triclinic ZnAl₂TeSe₃ in P1, No. 1, electron transport by HSE06 with spin–orbit coupling → peak τ-scaled power factor σS²/τ at room temperature under the constraint abs(S) ≥ 100 μV K⁻¹ 2.2 ×10¹⁰ W/(m K² s), peak τ-scaled power factor σS²/τ at 600 K under the constraint abs(S) ≥ 100 μV K⁻¹ 17 ×10¹⁰ W/(m K² s)
orthorhombic ordered CaSe₀.₂₅Te₀.₇₅ in Cmmm, No. 65 by PBEsol → mh* (harmonic average over directions) 0.331 m₀, Voigt–Reuss–Hill shear modulus 27.34 GPa, Young's modulus E in the Hill approximation 67.65 GPa, Hill-averaged Poisson ratio 0.237, vL (polycrystal) 4.269 km/s
orthorhombic Sr₅As₂S₂ in Pnma, No. 62 by r²SCAN → theoretical electronic band gap 1.3 eV
monoclinic rubidium copper cobalt chloride (Rb₂CuCoCl₆) in C2/m, No. 12 by r²SCAN+U → 4p-projected electron count per Rb site in the occupied bands 6.0, rubidium 4p band centre (filled states only, valence band top at zero) -9.15 eV, 3d-projected electron count per Cu site in the occupied bands 9.4, copper 3d band centre (filled states only, valence band top at zero) -2.15 eV, 3d-projected electron count per Co site in the occupied bands 7.2, cobalt 3d band centre (filled states only, valence band top at zero) -3.59 eV
rock-salt NaH, migration of the Na vacancy, -1 charge state by RPA+ on r²SCAN's orbitals → Em (shortest jump, 3.39 Å) 0.48 eV
Mg2CdSe3 in Cc, Cd on Se's site, site 4a at 0.37 0.09 0.12, in the growth that favours it most by r²SCAN+rVV10 with HSE06 band edges → ΔEf(q = -2) with the Fermi energy at the VBM 9.67 eV
Al0.125Ga0.875N/In0.3125Ga0.6875N on In0.125Ga0.875N(0001) by HSE06 with spin–orbit coupling → barrier height for electrons going from Al₀.₁₂₅Ga₀.₈₇₅N to In₀.₃₁₂₅Ga₀.₆₈₇₅N -0.880 eV, theoretical band gap Eg of Al₀.₁₂₅Ga₀.₈₇₅N 3.25 eV
hexagonal ThGa₂ intermetallic in P6/mmm, No. 191 by r²SCAN → DOS at EF 0.19 per eV per atom
monoclinic palladium tin selenide (PdSnSe₄) in C2/m, No. 12, hole carriers by HSE06 with spin–orbit coupling → max. power factor/τ (T = 300 K) 2.9 ×10¹⁰ W/(m K² s), max. power factor/τ (T = 600 K) 8.0 ×10¹⁰ W/(m K² s), max. power factor/τ (T = 900 K) 13 ×10¹⁰ W/(m K² s)
non-crystalline Ge–Sb–S (8 at.% Ge, 56 at.% Sb and 36 at.% S) by r²SCAN+rVV10 (remark: a learned potential made the glass; its conductivities tend to be high) → amorphous limit of thermal conductivity (Cahill–Pohl) at room temperature 0.33 W m-1 K-1, Cahill-Pohl minimum thermal conductivity at high temperature 0.34 W m-1 K-1, longitudinal elastic wave speed 2.67 km/s, transverse sound speed cT 1.51 km/s
MnCo2Al in Fm-3m, -0.8% biaxial strain in the (001) plane by HSE12s → net spin moment 1.9 μB per atom; vs measured: unstrained MnCo2Al (Fm-3m): saturation moment per atom 0.99 μB (polycrystal, 5 K, SQUID magnetometry)
trigonal Lu₂SiBr₂(0001) surface in P3̄m1, No. 164 by r²SCAN+D4 → surface ionization potential (IP) 4.5 eV
orthorhombic SbSBr in Pnma, No. 62 by revPBE+D3 → theoretical electronic band gap 1.7 eV; vs measured: band gap 2.22 eV
tetragonal zirconium palladium germanide (Zr₂Pd₉Ge) in P4/mmm, No. 123 by HSE12s → D(E) averaged from about 0.4 eV below to about 0.4 eV above EF 0.179 states/eV per atom
tetragonal RbTl(HF₂)₂ in I422, No. 97 by r²SCAN → H–F nearest-neighbor distance 1.14 Å, Rb–F nearest-neighbor distance 2.89 Å, Tl–F nearest-neighbor distance 2.89 Å
orthorhombic yttrium zinc sulfide (Y₄ZnS₂) in Cmcm, No. 63 by r²SCAN → average QTAIM charge of Y 1.44 e, average QTAIM charge of Zn -2.21 e, average QTAIM charge of S -1.77 e
Cu3AsS4 in P-43m, neutral As-on-S antisite, 32-atom cell by r²SCAN → D(E) averaged from about 0.4 eV below to about 0.4 eV above EF 0.383 states/eV per atom
rhombohedral lithium tantalum fluoride (LiTaF₆) in R3̄, No. 148 by r²SCAN → phonon free energy at 50 K 55 meV/atom, phonon free energy at 100 K 52 meV/atom, phonon free energy at 200 K 39 meV/atom, phonon free energy at 298 K 17 meV/atom, phonon free energy at 600 K -89 meV/atom, phonon free energy at 1000 K -285 meV/atom
amorphous B62N29C9 at 3.236 g/cm³ by r²SCAN+rVV10 (remark: a learned potential made the glass; the glass is under strong stress) → amorphous limit of thermal conductivity (Cahill–Pohl) at room temperature 1.9 W m-1 K-1, Cahill-Pohl minimum thermal conductivity at high temperature 5.6 W m-1 K-1, longitudinal elastic wave speed 15.2 km/s, transverse sound speed cT 9.26 km/s
orthorhombic Y₂CoPt intermetallic in Amm2, No. 38 by r²SCAN → orbital-resolved DOS at EF for Y 4d (eV⁻¹ per Y atom) 0.82, orbital-resolved DOS at EF for Co 3d (eV⁻¹ per Co atom) 0.74, orbital-resolved DOS at EF for Pt 5d (eV⁻¹ per Pt atom) 0.15
cubic InAs in F4̄3m, No. 216, Mg incorporated on the In sublattice, at the chemical potential limit most favorable to the defect by r²SCAN+rVV10 with HSE06 band edges → defect formation energy at mid-gap 0.60 eV
triclinic C₂₂H₃₂CuF₂N₄O₆ in P1̄, No. 2 by r²SCAN+rVV10 → V/N 8 Å³ per atom
I4/mcm Ba3SiO5(110) on Pnna BiNbO4(010) by r²SCAN+rVV10 with HSE06 band edges → barrier height for holes going from Ba₃SiO₅ to BiNbO₄ 1.08 eV, barrier height for electrons going from BiNbO₄ to Ba₃SiO₅ 1.88 eV
monoclinic Pb₂Cu(PO₄)₂ in C2/m, No. 12 by r²SCAN+U → maximum sphere-projected spin moment 0.72 Bohr magnetons